Calculated properties

At the DFT-r2SCAN level, AgAu9In2 (P4/mmm) shows a volume of 18.1 Å³ per atom. At the PET-OMat-S+D3(BJ) (machine-learned potential) level, trigonal SnPtS₄ (P-3m1) (+3% uniaxial strain along [1-100]) shows a volume of 19.9 Å³ per atom. At the r²SCAN+rVV10 level, orthorhombic Cs₃SrPtBi (Pmn2₁) shows a volume of 41.9 Å³ per atom. At the optPBE-vdW level, orthorhombic K₂Li₂TeSe (Pmc2₁) shows a volume of 26.9 Å³ per atom. According to DFT-r2SCAN, La2ScPt4Si3 (P-4m2) has a volume of 19.2 Å³ per atom. At the DFT-r2SCAN level, rhombohedral hafnium indium carbide (R-3m) shows a volume of 17.6 Å³ per atom. According to r²SCAN+rVV10, tetragonal SbOF₃ (P4₂/mnm) has a volume of 13.0 Å³ per atom. At the BLYP level, orthorhombic Sn₅Ge₄Si (Imm2) (at 6 GPa) shows a volume of 28.2 Å³ per atom. According to PET-MAD-S 1.6 (machine-learned potential), L12 Pt₃Ag (Pm-3m) has a volume of 15.7 Å³ per atom. As measured, it has a volume of 14.83 Å³/atom (diffraction). At the r²SCANh level, Ca23HgSb8(BO3)8 (P1) shows a volume of 18.5 Å³ per atom. At the DFT-r2SCAN level, orthorhombic SrTmCuS₃ (Cmcm) shows a volume of 21.2 Å³ per atom. According to r²SCAN+rVV10, orthorhombic La₇SbP₅ (Cmcm) has a volume of 29.6 Å³ per atom. At the r²SCAN+rVV10 level, Ba2InTe4 (P-1) shows a volume of 38.3 Å³ per atom. At the r²SCAN+rVV10 level, AlCrGeSe5 (Pnma) shows a volume of 25.4 Å³ per atom. At the r²SCAN+rVV10 level, rhombohedral Sr₂PAt (R-3m) shows a volume of 35.3 Å³ per atom. According to PET-OMAD-S (machine-learned potential), tetragonal strontium peroxide (I4/mmm) (at 6 GPa) has a volume of 12.8 Å³ per atom. Experiment gives SrO2 (I4/mmm) at ambient pressure a volume of 13.76 Å³/atom (diffraction).